Computed values

Task: estimate the MS2 result for pentaerythritol (C$_5$H$_{12}$O$_4$).
Answer: computed min. direct gap 5.806 eV

Q: What does MVS give for Sb$_2$Te$_2$Se (space group Immm)?
A: The computed E$_{gap}$ is 0.00 eV.
Experiment gives Sb2Te2Se (alloy, R-3m) a band gap of 0.42 eV (98 K, FTIR).

Task: estimate the r2SCAN result for CoNi2Ga (space group P4/mmm) (-1% uniaxial strain along [001]).
Answer: lowest q = 0 optical phonon frequency ν$_{opt}$ (minus sign if imaginary) 177.3 cm⁻¹

Task: estimate the r2SCAN+rVV10 result for In$_2$HfSe$_3$ (space group P2$_1$/m).
Answer: avg. on-site spring constant k of In 30 N/m, avg. on-site spring constant k of Hf 142 N/m and avg. on-site spring constant k of Se 98 N/m

Q: What does PET-OMat-S (machine-learned potential) give for ScGe$_2$NbO$_8$ (space group I$\bar{4}$m2)?
A: The lowest q = 0 optical phonon frequency ν$_{opt}$ (minus sign if imaginary) is 110.6 cm⁻¹, the directionally averaged lattice thermal conductivity κ$_L$ at room temperature is 8.027 W/m·K, the κ$_{lat}$ ⊥ c at room temperature is 7.360 W/m·K, the c-axis phonon thermal conductivity κ$_{ph}$ at room temperature is 9.361 W/m·K and the average lattice thermal conductivity of the isotopically pure crystal at room temperature is 8.083 W/m·K.

Task: estimate the r2SCAN+rVV10 result for AuBr (space group P42/ncm).
Answer: shear elastic modulus 8.4 GPa, modulus of elasticity 22.2 GPa, Poisson's ratio (μ) 0.32, mass per unit volume 8.45 g/cm3, bulk modulus of elasticity 20.3 GPa and universal elastic anisotropy index 0.82
When AuBr (phase not stated) is measured, the density is 7.9 g/cm³.

Task: estimate the r2SCAN result for ZrPdAuAl (space group P6$_3$mc).
Answer: reflectance at a wavelength of 450 nm 52 %, reflectance at a wavelength of 550 nm 47 %, reflectance at a wavelength of 633 nm 42 % and reflectance at a wavelength of 650 nm 41 %

Q: What does r2SCAN give for the 193Ir Mössbauer resonance in Nb$_{14}$FeIr (space group P4/mmm)?
A: The δ(Ir) relative to metallic Ir is 1.41 mm/s.